WPN3 [R3m, No. 160]; r²SCAN+rVV10; E_f: -0.18 eV atom⁻¹
(110) HoCu4Ag surface [F-43m, No. 216], terminated by a half-occupied layer of Cu over HoCu2Ag; r2SCAN; mean of the two principal surface stresses (tension positive): 1.0 N/m
Sr2Rh3Ge2 [Pmma, No. 51]; r2SCAN; real dielectric function ε1(633 nm): -1.3; optical dielectric constant (imaginary part, 633 nm): 18
C12H18BaN8O10 [C2, No. 5], electrons in the conduction band; HSE06+SOC (remark: The electrons are so heavy that they may hop rather than move in bands, which the calculation assumes); max. power factor/τ (T = 300 K): 6.2 ×10¹⁰ W/(m K² s); max. power factor/τ (T = 600 K): 8.5 ×10¹⁰ W/(m K² s); max. power factor/τ (T = 900 K): 8.2 ×10¹⁰ W/(m K² s)
ScInN2 [P4/nmm], -0.75% biaxial strain in the (001) plane; mTASK; computed Eg (direct): 1.608 eV
rubidium hexachlorouranate(IV) [C2/m, No. 12]; r²SCAN+U shifted to the HSE06 gap; n∞: 1.67; optical dielectric constant: 2.78; n(589 nm): 1.69; birefringence Δn at long wavelengths: 0.005; Δn at 589 nm: 0.005; Abbe's number: 37
TaRhSi [Pnma, No. 62]; r2SCAN; unit-cell edge length a: 6.377 Å; unit cell dimension b: 3.738 Å; c lattice constant: 7.292 Å; calculated density: 11.92 g/cc; mean nearest-neighbour distance: 2.479 Å; shortest nearest-neighbor distance: 2.387 Å; vs expt.: a = 6.366, b = 3.747, c = 7.298 Å (diffraction, on the paper's own axes)
AlGeSe3 [P-31m]; r²SCAN+D4; E_f: -0.62 eV atom⁻¹
C6H6BNO4 [P21/c, No. 14]; r²SCAN+rVV10; n(C 2p) per atom summed over filled states: 2.9; VBM-referenced center of mass of the occupied C 2p partial DOS: -4.03 eV; n(H 1s) per atom summed over filled states: 0.6; VBM-referenced center of mass of the occupied H 1s partial DOS: -5.56 eV; n(B 2p) per atom summed over filled states: 1.3; VBM-referenced center of mass of the occupied B 2p partial DOS: -4.40 eV
TbPt2Sn [P63/mmc, No. 194]; r2SCAN; interband contribution to ε2 at 0.5 eV: 36; interband contribution to ε2 at 0.75 eV: 23; interband contribution to ε2 at 1 eV: 38; interband contribution to ε2 at 1.25 eV: 25; interband contribution to ε2 at 1.5 eV: 15; interband contribution to ε2 at 2 eV: 10
YCoF5 [C2/c, No. 15]; r²SCAN+U shifted to the HSE06 gap; index of refraction for b-polarized light (589 nm): 1.47; refractive index n in the crystallographic c direction at λ = 589 nm: 1.47; refractive index at 589 nm normal to the bc plane: 1.50
In2Ge5 [R-3m]; HSE06; computed bandgap: 0.00 eV
InGa5P4As2 [C222, No. 21]; LDA; computed largest eigenvalue gap in the neighborhood of the Fermi level: 0.838 eV; computed E_LUMO − E_HOMO: 0.838 eV
C10H12As2O4 [P-1, No. 2]; r²SCAN+D3(BJ) (remark: doubtful); hole eff. mass (directional harmonic avg.): 3.783 mₑ
Zr3Cu4Si4 [Immm, No. 71]; r2SCAN; shear modulus G: 92.5 GPa; Young's modulus of elasticity: 232 GPa; ν: 0.25; calculated density: 6.51 g/cc; K: 156 GPa; elastic anisotropy index Aᵁ: 0.27
Cr2Ru3Sn [P4/mmm, No. 123]; r2SCAN (remark: doubtful: it includes the strain energy of another functional's geometry); E_f: 0.16 eV atom⁻¹
GdCuGe [P63/mmc]; HSE06; computed bandgap: 0.00 eV
Li5CuO4 [C2/m], -1% biaxial strain in the (100) plane; sX-LDA; computed Eg (direct): 3.366 eV
Hf3RuZn2 [P4/mmm, No. 123]; r2SCAN; mean imaginary part of the interband dielectric function from 800 to 2500 nm: 31
(100) LaRu2GeSi surface [I4mm, No. 107], 8.5 Å thick; PBEsol; vacuum work function: 4.25 eV
chalcopyrite cadmium tin arsenide, hole-type charge carriers; HSE06+SOC; thermopower at 600 K for a doping level of 1e+18 cm⁻³: 183 uV/K; thermopower at 600 K for a doping level of 1e+19 cm⁻³: 323 uV/K; thermopower at 600 K for a doping level of 1e+20 cm⁻³: 170 uV/K; thermopower at 600 K for a doping level of 1e+21 cm⁻³: 74 uV/K
CsB2C4N [C2/c, No. 15]; r²SCAN+rVV10; net spin moment: 0.00 Bohr magnetons per atom
Mo5N6 [P63/mcm]; r2SCAN; electric field gradient (EFG) Vzz at nitrogen nuclei: 1.13 ×10²¹ V/m²; quadrupole asymmetry parameter for nitrogen: 0.38; N quadrupolar coupling constant CQ (absolute value): 0.559 MHz; maximum nitrogen nuclear quadrupole resonance (NQR) frequency: 0.473 MHz
CdMgS2 [P4/mmm]; r2SCAN; computed Eg (direct): 2.031 eV